Calculated properties

RuBr2Cl [Amm2] by r²SCAN+rVV10 → μ_Ru 0.22 μ_B
Cr2VSe4 [C2/m], at 600 K by r²SCAN → lattice contribution to the thermal conductivity along a within one grain of size 100 nm 2.6 W/m·K, κ_L ∥ b (within one 100 nm grain) 4.0 W/m·K, lattice contribution to the thermal conductivity along c within one grain of size 100 nm 3.1 W/m·K
Cd2CoSn [P63/mmc] by DFT-LDA → near-Fermi-level density of states (DOS, window half-width ≈ 0.2 eV) 0.368 states/eV per atom
Ba2PdGe [R3m], (11-20) surface, 4.5 Å film by r²SCAN → near-Fermi-level density of states (DOS, window half-width ≈ 0.2 eV) 1.246 states/eV per atom
(100)-oriented TiWCu surface [P4/nmm], 6.3 Å film by EAM (force field) → specific surface energy 2.09 J m⁻²
CoVO3 [Cmcm] by r²SCAN → E_f -2.01 eV atom⁻¹
Ta(110)/Cs2S(001) stack by r²SCAN+rVV10 with HSE06 band edges (remark: this method failed a lab check: a barrier's change between two metals on one substrate) → n-SBH 0.867 eV, p-SBH 2.35 eV
C54 RuAl2 by HSE06 with spin–orbit coupling → intrinsic σ/τ along c at 300 K 1.9e-05 ×10¹⁸ per Ω m s, intrinsic σ/τ along c at 600 K 0.015 ×10¹⁸ per Ω m s, intrinsic σ/τ along c at 900 K 0.19 ×10¹⁸ per Ω m s
MgAl2 [P63/mmc] by r²SCAN → Al 3p electron count per atom (filled states) 2.5, occupied Al 3p band centre relative to E_F -3.82 eV
C11H13CrNO5S [P-1] by r²SCAN+rVV10 → energy above the convex hull 327 meV per atom, atomisation energy per atom 4.72 eV atom⁻¹, density 1.67 g cm⁻³
SnIrTe4 [C2/m] by r²SCAN+rVV10 → energy per unit area required to peel a layer from the bulk 27.6 meV/Å^2, E_exfol/atom 136 meV per atom, interlayer binding energy without relaxation of the isolated layer 35.8 meV/Å^2, exfoliation energy relative to a lower-energy bulk stacking 30.9 meV/Å^2, monolayer density of states at the Fermi level 0.35 per eV per atom
K2NiF4-type Rb2MgF4 [I4/mmm] by a hybrid's calculation of manganese's light (HSE06 ΔSCF on r²SCAN+U's structure, scaled to measurement) → luminescence energy of divalent manganese 2.18 eV
YPt2B2C [I4/mmm] by r²SCAN → ε_1 at 633 nm 4.7, Im(ε) at 633 nm 10
Imma Ca3GeO(121) on R-3 Y6WO12(01-12) by r²SCAN+rVV10 with HSE06 band edges → E_v(Ca3GeO) - E_v(Y6WO12) 4.74 eV, E_c(Ca3GeO) - E_c(Y6WO12) 0.930 eV
VCo5Ga4 [P4/mmm] by r²SCAN → N(E_F) 0.46 per eV per atom
SrLa7Cu4Sn4O24 [Pm] by r²SCAN → density 7.01 g cm⁻³